Simulation summary

wurtzite BeS, pressure: 4.5 GPa by DFT (PBEsol) → atomic volume 13.6 A^3/atom
SrC₄H₄O₆·H₂O in P2₁ by r²SCAN+rVV10 → atomic volume 9.8 A^3/atom [experiment: volume 10.15 Å³/atom (298 K, diffraction)]
Cd₄Zn₂Se₂Te₃S in P1, +1% (100) biaxial strain by Stillinger-Weber (force field) → atomic volume 28.7 A^3/atom
spinel CuRh₂S₄ by r2SCAN meta-GGA → atomic volume 16.8 A^3/atom [experiment: volume 16.76 Å³/atom (diffraction)]
KTi(SO4)2·H2O in P21/m by r²SCAN+U → atomic volume 12.0 A^3/atom [experiment: volume 11.88 Å³/atom (150 K, diffraction)]
Rh₂WIn in P4/mmm by r2SCAN meta-GGA → atomic volume 15.5 A^3/atom
Ag₃BiTe₄ in C2/m by r²SCAN+rVV10 → atomic volume 27.2 A^3/atom
SiMnSe₄ in C2/m, +1% (100) biaxial strain by r²SCAN+rVV10 → atomic volume 21.5 A^3/atom
Hf3TiPd2 in P4mm by DFT (PBEsol) → atomic volume 18.0 A^3/atom
NbAl3 in P63/mmc by DFT (PBEsol) → atomic volume 15.7 A^3/atom
LaAuSnTe3 in P21/m by r²SCAN+rVV10 → atomic volume 31.2 A^3/atom
TiPdPt₆ in C2/m by PET-OMAD-S (machine-learned potential) → atomic volume 14.8 A^3/atom
chalcostibite CuSbS₂, +2.4% uniaxial strain parallel to [100] by r2SCAN meta-GGA → atomic volume 21.3 A^3/atom [experiment: unstrained CuSbS2 (Pnma): volume 20.69 Å³/atom (diffraction)]
CuCl₅ in P2/m by r²SCAN+rVV10 → atomic volume 23.4 A^3/atom
Zr₂CrPd₉ in P4/mmm by r2SCAN meta-GGA → atomic volume 15.7 A^3/atom
DyFe₃Te₄ in C2/m by r2SCAN meta-GGA → atomic volume 25.0 A^3/atom